Simulation summary

Compound, Space group, Case, measured, Theory, Remark, Result
AuAgZn2, Fm-3m, -, -, vdW-DF-cx, -, density of states within about 0.2 eV of the Fermi energy 0.230 states/eV per atom; Fermi velocity averaged over the Fermi surface 14.72 10⁵ m/s; Voigt–Reuss–Hill shear modulus 40.03 GPa; Young's modulus (Voigt–Reuss–Hill average) 110.3 GPa; single-crystal elastic constant C11 163.1 GPa; single-crystal elastic constant C12 143.2 GPa
ε-CoSi, -, pressurized to 3 GPa, CoSi (P213) at ambient pressure: bulk modulus = 207 GPa, PET-OMAD-S (machine-learned potential), -, bulk modulus 240 GPa
BaPbF4, P4/mmm, -, -, PET-OMAD-S (machine-learned potential), -, V/N 18.2 A^3/atom
defect chalcopyrite CdAl₂Te₄, -, -, "density = 5.1 g/cm³ (defect chalcopyrite, structure assignment uncertain)", r2SCAN+rVV10, -, density 4.97 g/cm^3; ΔE vs. competing phases -25 meV per atom; E_coh 3.24 eV per atom
KH, Fm-3m, -, -, PBE, -, calculated band gap Eg 3.43 eV
Ga4SbP3, P-43m, -, -, PBEsol, -, bulk modulus 73 GPa
CaLu2Te4, P2/c, -, -, r2SCAN+rVV10, -, calculated minimum direct energy gap 1.01 eV
Ta₃VCoOs₃, R3̄m, -, -, r2SCAN, -, density 16.67 g/cm^3; E_coh 7.51 eV per atom; density of states at the Fermi level 0.50 per eV per atom
CuTiCl₆, P2, -, -, r2SCAN+U+rVV10, -, calculated band gap Eg 0.97 eV
MoP₃, Pnma, -, -, r2SCAN, -, density 4.85 g/cm^3; ΔE vs. competing phases 114 meV per atom; E_coh 4.29 eV per atom; density of states at the Fermi level 0.40 per eV per atom
zinc blende ZnSe, F4̄3m, uniaxial strain ∥ [111]: +1%, -, r2SCAN, -, strain energy per atom 0.626 meV per atom; stress along the uniaxial loading direction (positive for tension) 0.954 GPa
HfFe5, P6/mmm, -, -, r2SCAN, -, density 9.27 g/cm^3; ΔE vs. competing phases 114 meV per atom; E_coh 4.97 eV per atom; density of states at the Fermi level 0.48 per eV per atom
Bi₂HgSe₂Cl₄, C2/m, -, -, r2SCAN, without LO-TO splitting, highest phonon wavenumber at q = 0 (without LO–TO splitting) 345 cm^-1
KLiZnS₂, I4̄m2, -, -, r2SCAN+rVV10, -, magnetic moment 0.00 Bohr magnetons per atom
Y₂CS, R3̄m, -, -, r2SCAN, -, V/N 19.1 A^3/atom
LiBaF3, Pm-3m, at 4 GPa, LiBaF3 (Pm-3m) at ambient pressure: band gap = 9.8 eV, PBE0@PBE, -, calculated lowest direct band-gap energy E_dir 9.745 eV
Mo₆C₂H, P3̄1m, -, -, LDA, -, inverse absorption coefficient α⁻¹ at 30.4 nm from time-dependent density functional theory 6.0 nm; inverse absorption coefficient α⁻¹ at 58.4 nm from time-dependent density functional theory 6.1 nm; TD-DFT reflectivity R at λ = 30.4 nm 3.84 %; TD-DFT reflectivity R at λ = 58.4 nm 33.6 %
RuC₃O₃Br₂, C2/m, -, -, r2SCAN+rVV10, -, calculated minimum direct energy gap 2.60 eV
CsK2As7, P-1, -, -, r2SCAN+rVV10, -, density 3.42 g/cm^3; ΔE vs. competing phases 12 meV per atom; E_coh 2.84 eV per atom
AsTeI, P3m1, -, -, HSE06, -, calculated minimum direct energy gap 1.44 eV
KLi₂P, Pmmn, -, -, PBE, -, density 1.59 g/cm^3; ΔE vs. competing phases -8 meV per atom; E_coh 2.46 eV per atom
Si₂CO₆, C222, -, -, PBEsol, doubtful: the cell and its end members may not have kept one structure, mixing enthalpy with respect to P6222 SiO₂ and P6222 CO₂ -9.676 meV per atom
Li₂CuMoWO₈, P1, "neutral V_Li defect (site 1 of 2), periodic cell with 26 atoms", -, HSE03, -, calculated highest occupied to lowest unoccupied eigenvalue gap 1.098 eV; net magnetic moment of the simulation cell (spin only) 1 μ_B; highest spin moment of any atom 0.767 μ_B
CaSn₄, I4/m, -, -, "r2SCAN, for the best-conducting or the mean polarisation", -, Epl of the lowest plasmon mode (best-conducting or average polarization) 13.01 eV